At the HSE level, tetragonal CaLuON (P4/mmm) shows a ΔHf of -2.35 eV per atom.

According to PET-OMAD-S (machine-learned potential), trigonal YScAlN₃ (P3m1) has a C44 of 115.8 GPa, a ν_VRH of 0.251, a longitudinal acoustic velocity (polycrystalline average) of 8.387 km s⁻¹, a polycrystalline shear wave velocity of 4.834 km s⁻¹ and a Debye temperature ΘD from the average sound velocity of 714.0 K.

At the PET-MAD-S 1.6+D3(BJ) (machine-learned potential) level, a two-dimensional crystal of rhombohedral CdCl₂ (R3̄m) (3 layers) shows a cleaving energy of 0.24 J/m².

According to vdW-DF-cx, AlOCl (Pmmn) has an exfoliation energy of 15.2 meV/Å^2.

At the PET-MAD-S 1.6 (machine-learned potential) level, fluorite-type PtGa₂ (-2% biaxial strain in the (110) plane) shows an atomic volume of 17.3 Å³ per atom. As measured, unstrained PtGa2 (Fm-3m) has a volume of 17.21 Å³/atom (diffraction).

According to GGA-PBE, AlB2-type MgB₂ (-1.5% uniaxial strain along [11-20]) has a DOS near EF (about ±0.2 eV) of 0.230 states/eV per atom, an average electron speed at the Fermi level of 8.476 10⁵ m/s, a ħω_p (directional average) of 7.056 eV, a directionally averaged resistivity–mean free path product of 9.026 10⁻¹⁶ Ω m², a strain-induced change in total energy of 2.791 meV/atom and a uniaxial tensile stress (negative in compression) of -6.229 GPa. Measurements on MgB2 (P6/mmm) find a plasma energy of 6.3 eV (roughly, along c, from the spectral weight below 1.7 eV, at room temperature, by ellipsometry and reflectivity, on a single crystal).

According to RPBE, cubic AlIn₃P₄ (P4̄3m) (remark: doubtful: it includes the strain energy of another functional's geometry) has a formation energy referenced to the F4̄3m phases of InP and AlP of 12.13 meV/atom.

According to rVV10, a sheet of GeSb2S2Te2 (-0.8% biaxial strain in its plane) has a frequency of the lowest Γ-point optical mode (negative values denote imaginary frequencies) of 31.97 1/cm.

At the HSE06@PBE level, GaAs shows a calculated band gap of 1.25 eV. Experimentally, it has a band gap of 1.43 eV (bulk).

At the HSE level, tetragonal CeTh₂O₄S₂ (I4/mmm) shows a calculated band gap of 1.57 eV.

According to HSE, CsTaF6 (R-3) has an atomic volume of 20.2 Å³ per atom.

At the r²SCAN+rVV10 level, the (111) surface plane of cubic LiPtAl₂ (Fm3̄m) shows a surface energy σ of 1.46 J/m².

According to r²SCAN, KCu8Se8 (Cmmm) has an atomic volume of 21.8 Å³ per atom.

According to r²SCAN, tetragonal Ag₂CuSbTe₄ (I4̄2m) has a ΔHf of -0.05 eV per atom.

According to GGA-PBEsol, cubic InAl₃Sb₄ (P4̄3m) has a frequency of the lowest Γ-point optical mode (negative values denote imaginary frequencies) of 46.35 1/cm, an orientation-averaged phonon thermal conductivity at room temperature of 16.63 W/(m·K) and an orientation-averaged phonon thermal conductivity at room temperature for isotopically pure material of 16.79 W/(m·K).

At the r²SCAN+rVV10 level, Li4Sr3Ge4 (Immm) shows a net spin moment of 0.00 μB/atom.

According to PET-OMAD-S (machine-learned potential), tetragonal NaMgAs (P4/nmm) has a bulk modulus B0 of 32 GPa.

According to r²SCAN+U, orthorhombic Ba₂MoF₆ (Cmce) has a calculated Eg^dir of 3.90 eV.

According to r²SCAN, triclinic K₂Na₃(CN₂)₂(N₃) (P1) (remark: without LO-TO splitting) has a maximum zone-center phonon frequency (no LO-TO splitting) of 2167 1/cm.

At the HSE level, monoclinic BaGa₂O₄ (Cm) shows a ΔHf of -2.24 eV per atom.

At the HSE level, orthorhombic CdHSI (Pmn2₁) shows a calculated band gap of 2.30 eV.

At the r²SCAN level, tetragonal HfTiRe (I4mm) shows a highest magnetic moment on any atom of 0.54 μ_B, a saturation magnetization of 0.26 T, a magnitude of the spin polarisation of the Fermi-level density of states of 39 % and an energy change from FM to the most stable non-FM ordering of 5 meV per magnetic atom.

At the GGA-PBE level, rhombohedral NaLiNb₂Se₆ (R3) shows a crystal density of 4.757 g/cm³, a mean nearest-neighbour distance of 2.512 Å, a lattice parameter a of 6.857 Å, a lattice parameter c of 17.73 Å and a first-shell ⟨d⟩ at the Se site of 2.447 Å.

According to GW (G0W0@PBE), 4H-SiC has a calculated lowest direct band-gap energy E_dir of 4.283 eV. In the lab, SiC (3C, F-43m) shows a smallest direct gap of 6.0 eV (298 K).